DFT results

Compound & Symmetry & Functional & Result & experiment \\
\hline
MnFe$_{2}$Rh$_{3}$ intermetallic & P4/mmm, No. 123 & r²SCAN with spin–orbit coupling & magnetic anisotropy energy density -0.18 MJ/m³; magneto-crystalline anisotropy energy E$_{MCA}$ -0.030 meV per magnetic atom; spin-only magnetisation 1.96 T & - \\
YCrIrO6 & P-31c & r²SCAN with spin–orbit coupling & magnetic anisotropy energy density 14.3 MJ/m³; magneto-crystalline anisotropy energy E$_{MCA}$ 4.9 meV per magnetic atom & - \\
Ti$_{3}$RuPd$_{2}$ intermetallic & P4/mmm, No. 123 & r²SCAN with spin–orbit coupling & magnetic anisotropy energy density -0.037 MJ/m³; magneto-crystalline anisotropy energy E$_{MCA}$ -0.021 meV per magnetic atom & - \\
MnCoPt$_{2}$ intermetallic & P4/mmm, No. 123 & r²SCAN with spin–orbit coupling & magnetic anisotropy energy density 6.33 MJ/m³; magneto-crystalline anisotropy energy E$_{MCA}$ 1.1 meV per magnetic atom & - \\
rhombohedral chromium trichloride & R$\bar{3}$, No. 148 & r²SCAN with spin–orbit coupling & magnetic anisotropy energy density -0.011 MJ/m³; spin-only magnetisation 0.39 T & saturation magnetisation = 0.39 T (BiI3 type) \\
BaMoFeP2 & I-4m2 & r²SCAN with spin–orbit coupling & magnetic anisotropy energy density 0.29 MJ/m³; μ₀H_a 2.6 T; magnetic hardness parameter κ 2.12; BH_max limit 16 kJ/m³; spin-only magnetisation 0.29 T & - \\
Pt$_{2}$FeAl intermetallic & I4/mmm, No. 139 & r²SCAN with spin–orbit coupling & magnetic anisotropy energy density -7.41 MJ/m³; magneto-crystalline anisotropy energy E$_{MCA}$ -2.6 meV per magnetic atom; spin-only magnetisation 0.71 T & - \\
FePd$_{3}$ intermetallic & P6$_{3}$/mmc, No. 194 & r²SCAN with spin–orbit coupling & magnetic anisotropy energy density 0.12 MJ/m³; magneto-crystalline anisotropy energy E$_{MCA}$ 0.042 meV per magnetic atom; μ₀H_a 0.34 T; magnetic hardness parameter κ 0.44; BH_max limit 143 kJ/m³; spin-only magnetisation 0.87 T & FePd3 (Pm-3m): saturation moment per atom = 1.09 μB (experimental moment per formula unit) \\
VRhPt$_{2}$ intermetallic & P4/mmm, No. 123 & r²SCAN with spin–orbit coupling & magnetic anisotropy energy density -2.34 MJ/m³; magneto-crystalline anisotropy energy E$_{MCA}$ -0.84 meV per magnetic atom; spin-only magnetisation 0.13 T & - \\
silver manganese vanadium oxide (AgMnV$_{2}$O$_{7}$) & C2, No. 5 & r²SCAN with spin–orbit coupling & magnetic anisotropy energy density 0.75 MJ/m³; magneto-crystalline anisotropy energy E$_{MCA}$ 0.67 meV per magnetic atom; μ₀H_a 5.8 T; magnetic hardness parameter κ 2.99; BH_max limit 21 kJ/m³; spin-only magnetisation 0.33 T & - \\
MnFe2Pt5 & Cmmm & r²SCAN with spin–orbit coupling & magnetic anisotropy energy density 3.78 MJ/m³; magneto-crystalline anisotropy energy E$_{MCA}$ 0.91 meV per magnetic atom & - \\
CrZrF6 & I4/mmm & r²SCAN with spin–orbit coupling & magnetic anisotropy energy density 0.58 MJ/m³; magneto-crystalline anisotropy energy E$_{MCA}$ 0.51 meV per magnetic atom & - \\